When LaFCl₂ (space group R3m) (at 2 GPa) is calculated with MACE-MPA-0+D3(BJ) (machine-learned potential), the volume is 22.0 A^3/atom.

When Os₂La (space group P6₃/mmc) is calculated with PBE+D3, the volume is 18.9 A^3/atom. As measured, Os2La (Fd-3m) has a volume of 19.29 Å³/atom (diffraction).

We ran DFT (PBEsol) on NiTaGe (space group Pnma) and found that its volume is 13.9 A^3/atom.

We ran PET-OMat-S+D3(BJ) (machine-learned potential) on CH3GeNO (space group Pnma) (at 2 GPa) and found that its volume is 11.2 A^3/atom.

When C₂₂H₁₄N₂ (space group P2₁/c) (at 2 GPa) is calculated with MACE-MPA-0+D3(BJ) (machine-learned potential), the volume is 8.7 A^3/atom. In the lab, C22H14N2 (P21/c) at ambient pressure shows a volume of 9.59 Å³/atom (293 K, diffraction).

When Sc₅Sb₃S (space group P6₃/mcm) is calculated with r2SCAN meta-GGA, the volume is 21.4 A^3/atom.

We ran PET-MAD-S 1.6 (machine-learned potential) on Zn3Se2Te (space group Imm2) and found that its volume is 24.6 A^3/atom.

When Bi₃La₄Te (space group I4/mmm) is calculated with r2SCAN meta-GGA, the volume is 36.2 A^3/atom.

When AlZnIr₂ (space group Fm3̄m) is calculated with PET-OMat-S (machine-learned potential), the volume is 13.8 A^3/atom.

When AgMg₂Eu (space group Cmcm) is calculated with DFT (PBEsol), the volume is 24.5 A^3/atom.

When HgNi3O4 (space group P63/mmc) is calculated with r²SCAN+U, the volume is 10.8 A^3/atom.

When CdKRb₂Cl₅ (space group Immm) is calculated with r²SCAN+rVV10, the volume is 31.7 A^3/atom.